Simulation summary

compound, symmetry, system, experimental value, theory, remark, result
Mg2AlB6, Pbam, -, -, r²SCAN, -, Al 3p partial density of states at the Fermi level per eV per Al atom 0.062; B 2p partial density of states at the Fermi level per eV per B atom 0.16
Ba2NF, R3m, -, -, r²SCAN, -, ab-plane hole mass 6.0 m_e
Mg3Ga8, Immm, -, -, r²SCAN, -, g(E_F) 0.30 per eV per atom
TlCuOsCl6, C2, -, -, r²SCAN+rVV10, -, μ_0M 0.099 T
SrV3O7, Pmmn, -, -, "r²SCAN+DMFT at 600 K with no U on the anions, paramagnetic, at long wavelengths", -, long-wavelength refractive index from DMFT 2.111
C8H6Br2HgN4, P21/c, electrons, -, HSE06+SOC, -, thermopower at 900 K for a doping level of 1e+18 cm⁻³ -726 μV/K; thermopower at 900 K for a doping level of 1e+19 cm⁻³ -528 μV/K; thermopower at 900 K for a doping level of 1e+20 cm⁻³ -328 μV/K; thermopower at 900 K for a doping level of 1e+21 cm⁻³ -121 μV/K
RbTl5Cl6, C2/m, -, -, r²SCAN+rVV10, -, shear modulus G 7.0 GPa; Young modulus 19.2 GPa; lateral contraction ratio ν 0.37; ρ_calc 5.60 g/cm³; incompressibility K 23.7 GPa; elastic anisotropy (universal index) 10
CsPaBr6, R-3m, -, -, r²SCAN+rVV10, -, electric field gradient V_zz at Cs 2.28 ×10²¹ V/m²; η of the EFG at Cs 0.00; Cs quadrupolar coupling constant C_Q (absolute value) 0.189 MHz; highest ν_NQR(Cs) 0.040 MHz; electric field gradient V_zz at Pa -4.52 ×10²¹ V/m²; η of the EFG at Pa 0.00
TaV, Pm-3m, 1 + 1 superlattice, -, HSE, -, calculated bandgap energy 0.00 eV
Ti4N3, Cmmm, -, -, r²SCAN, -, reflectivity (450 nm) 57 %; reflectivity (550 nm) 60 %; reflectivity (633 nm) 63 %; reflectivity (650 nm) 63 %
NbSnPt2Se8, P2/m, -, -, r²SCAN+rVV10, without LO-TO splitting, highest optical phonon frequency at Γ 241 cm^-1
FrEuF3, Pm-3m, -, -, r²SCAN, -, μ_0M 0.74 T; spin polarization of the density of states at the Fermi level 91 %
Mn5Ga3, Cmmm, -, -, r²SCAN, -, average volume per atom 14.2 Å^3/atom
"cubic SrS(100)/tetragonal ZnSnAs2(110), lattice match 2", -, -, -, r²SCAN+rVV10 with HSE06 band edges, -, hole barrier from SrS into ZnSnAs2 -1.04 eV; electron barrier from ZnSnAs2 into SrS 1.74 eV
MgZn2N2, P-3m1, -, -, r²SCAN, -, electron–LO-phonon coupling constant α_e 0.515; polaronic binding energy of a conduction electron 31 meV; effective mass of the electron polaron 0.12 m_e; polaron binding energy E_p (holes) 90 meV; average LO phonon energy 60 meV
thallium monofluoride, Pbcm, -, volume = 21.68 Å³/atom (diffraction), r²SCAN+rVV10, -, average volume per atom 20.4 Å^3/atom
Pd4Au4Zn, I4/mmm, -, -, r²SCAN, -, electric field gradient V_zz at Pd 2.37 ×10²¹ V/m²; η of the EFG at Pd 0.29; Pd quadrupolar coupling constant C_Q (absolute value) 37.8 MHz; highest ν_NQR(Pd) 11.2 MHz; electric field gradient V_zz at Zn 1.23 ×10²¹ V/m²; η of the EFG at Zn 0.00
Ca2Au5Ga4, Fmmm, -, -, r²SCAN, -, reflectivity (450 nm) 50 %; reflectivity (550 nm) 62 %; reflectivity (633 nm) 68 %; reflectivity (650 nm) 69 %
Sc4Rh2ZnGa, R-3m, -, -, r²SCAN, -, bulk modulus 115 GPa
Fe3PtNi2, P4/mmm, -, -, HSE, -, calculated bandgap energy 0.00 eV
YbOs2P2, I4/mmm, -, -, r²SCAN, -, spectral position of the reflectivity minimum 580 nm; dip reflectance 38 %
ScCoSi2, Immm, -, -, r²SCAN, -, optical absorption per unit volume of a small spherical particle in water between 400 and 700 nm 12 μm²/μm³; optical absorption per unit volume of a small spherical particle in water between 700 and 1350 nm 6.1 μm²/μm³
"cubic SrF2(110)/SiO2(100) (P41212) interface, lattice match 2", -, -, -, r²SCAN+rVV10, -, shortest film–substrate distance 1.61 angstrom
Ca2BN2Cl, R-3m, -, -, r²SCAN, -, electron band mass 0.47 m_e
KNaWBr6, P-31c, -, -, HSE, -, magnitude of the largest W magnetic moment within atomic spheres 1.36 μ_B
Sb2OTe2, C2/m, CB electrons, -, HSE06+SOC, -, thermopower at 600 K for a doping level of 1e+18 cm⁻³ -194 μV/K; thermopower at 600 K for a doping level of 1e+19 cm⁻³ -316 μV/K; thermopower at 600 K for a doping level of 1e+20 cm⁻³ -181 μV/K; thermopower at 600 K for a doping level of 1e+21 cm⁻³ -21 μV/K
SrY2Rh9, R-3m, -, -, r²SCAN, -, g(E_F) 0.97 per eV per atom
C8H18Cu2I2N2, P21/c, -, -, r²SCAN+rVV10, -, n-type DOS effective mass 1.9 m_e; N_C (300 K) 6.3e+19 cm⁻³; energy offset of the second conduction band from the first 0.23 eV; effective mass (holes) 10 m_e; density-of-states mass m_d* for holes 14 m_e; effective valence band density of states (300 K) 1.3e+21 cm⁻³
CaLaFeTaO6, Pc, -, -, HSE, -, calculated direct gap E_g^dir 3.18 eV; calculated E_g (with SOC) 3.01 eV
PdCr3Te8, R-3m, -, -, r²SCAN+rVV10, -, local magnetic moment on Pd 0.03 μ_B; local magnetic moment on Cr 2.95 μ_B
Pt3S2Se2Te2, P3m1, +1.5% [11-20] uniaxial strain, -, LDA, -, calculated bandgap energy 0.00 eV
CdAs, Pbca, -, -, r²SCAN, -, maximum polar LO phonon wavenumber 205 cm^-1